Simulation summary

## Ti3Pt4 (space group R-3)
r²SCAN results
mean imaginary part of the interband dielectric function from 800 to 2500 nm: 45

## IrV3O9 (space group C2/c)
r²SCAN results
magnetic moment: 0.0 μB per atom

## LaSb(100) on top of NbFeSb(110)
r2SCAN+rVV10 with HSE06 band edges results
remark: this method failed a lab check: a barrier's change between two metals on one substrate
n-SBH: 0.50 eV
p-SBH: 0.76 eV

## Ta7Se12 (space group C2/m)
r2SCAN+rVV10 results
total spin magnetic moment with spin-orbit coupling: 0.45 μB per formula unit

## Na3VSe4 (space group P-43m)
r2SCAN+rVV10 results
ΔE_hull: 101 meV per atom
cohesive energy (E_coh): 3.37 eV atom⁻¹
density ρ: 2.11 g/cm3

## MgMnP4O12 (space group C2/c), at 600 K
r2SCAN+U results
lattice thermal conductivity (kL): 1.3 W m-1 K-1
lattice thermal conductivity κl in the absence of isotopic disorder: 1.3 W m-1 K-1
lattice thermal conductivity at a grain size of 100 nm: 1.2 W m-1 K-1
phonon thermal diffusivity Dph: 0.44 mm²/s
volumetric specific heat at constant volume: 2.86 MJ/(m³ K)

## Sr2ZnAsN (space group P21/m), (10-1) surface, ending in As over Sr, from the bulk band edges
r²SCAN results
CBM depth below vacuum: 2.3 eV

## EuCdGeS4 (space group Ama2)
vdW-DF2 results
ΔEf: -1.0 eV atom⁻¹

## RbTlGe2Cl6 (space group R3)
HSE06 results
remark: without LO-TO splitting
top zone-centre optical mode: 311 cm-1

## LaOsGeSi (space group P21/m)
r²SCAN results
N_5d(EF) of La in states/(eV·La atom): 0.42
N_4f(EF) of La in states/(eV·La atom): 0.085
N_5d(EF) of Os in states/(eV·Os atom): 0.42
N_4s(EF) of Ge in states/(eV·Ge atom): 0.047
N_4p(EF) of Ge in states/(eV·Ge atom): 0.22
N_3p(EF) of Si in states/(eV·Si atom): 0.16

## wurtzite-stannite copper cadmium germanium sulfide
r²SCAN results
Kurtz–Perry effective second-harmonic generation coefficient dKP: 15.7 pm/V
maximum second-order NLO coefficient d for co-polarized fundamental and SH waves: 33.7 pm/V
Miller δ: 0.050 pm/V

## ZrAuZn4 (space group P6/mmm), +0.8% biaxial strain in the (11-20) plane
PBEsol results
average volume per atom: 16 Å³ per atom

## r-BN (space group R3m), +2% biaxial strain in the (0001) plane
TASK results
calculated smallest direct gap: 6.169 eV
experiment: BN (hexagonal (layered), P63/mmc): smallest direct gap 6.42 eV (film, 300 K, photocurrent excitation spectroscopy)

## BaSrGeS4 (space group P21/m)
r2SCAN+rVV10 results
pressure coefficient of the band gap dE_g/dP: -23.4 meV/GPa
calculated hydrostatic deformation potential of the gap (dE_g/dlnV): 0.88 eV
K: 37.6 GPa

## Ti2SnN (space group P63/mmc)
r²SCAN results
shortest Ti–N distance: 2.10 Å
shortest Ti–Sn distance: 2.94 Å

## Li3AmAs2 (space group P-3m1)
r²SCAN results
average Bader charge of Li: 0.85 e
average Bader charge of Am: 1.40 e
average Bader charge of As: -1.98 e

## RaCu2O4 (space group I41/a)
r2SCAN shifted to the HSE06 gap results
calculated energy difference ΔE (absorption onset minus band gap): 0.02 eV
direct optical absorption onset E_onset at 10 μm⁻¹: 2.20 eV
direct absorption coefficient at 589 nm: 0.00 per μm
ideal solar cell efficiency for a 0.5 μm thick absorber with direct absorption only: 19.4 %

## C6H6CuIN2O (space group P21/c)
r2SCAN+rVV10 results
density of states effective mass for electrons: 6.9 m_e
conduction band effective density of states Nc at 300 K: 4.6e+20 cm⁻³
E_CB2 − E_CB1: 0.00 eV
effective hole mass: 1.3 m_e
m*_DOS,h: 3.4 m_e
effective density of states in the valence band at 300 K: 1.6e+20 cm⁻³

## MgFePt2 (space group P4/mmm)
PBEsol results
frequency of the lowest Γ-point optical mode (negative values denote imaginary frequencies): 83.64 cm-1

## La2MgGa7 (space group P-4m2)
r²SCAN results
reflectivity at 450 nm: 61 %
reflectivity at 550 nm: 60 %
reflectivity at 633 nm: 59 %
reflectivity at 650 nm: 59 %

## Ta6Nb2O13F11 (space group C2/m)
PBEsol results
average volume per atom: 15 Å³ per atom

## ordered Cd0.75Zn0.25Te (space group Amm2), +1.5% uniaxial strain along [100]
r²SCAN results
frequency of the lowest Γ-point optical mode (negative values denote imaginary frequencies): 29.96 cm-1

## LiYF4 (space group I41/a)
r2SCAN0 results
remark: without LO-TO splitting
top zone-centre optical mode: 476 cm-1
experiment: highest zone-centre phonon 447 cm⁻¹ (Raman)

## Tl2Cu2HfSe4 (space group C2/m)
r²SCAN results
remark: doubtful
directionally averaged hole effective mass (harmonic mean): 0.726 m_e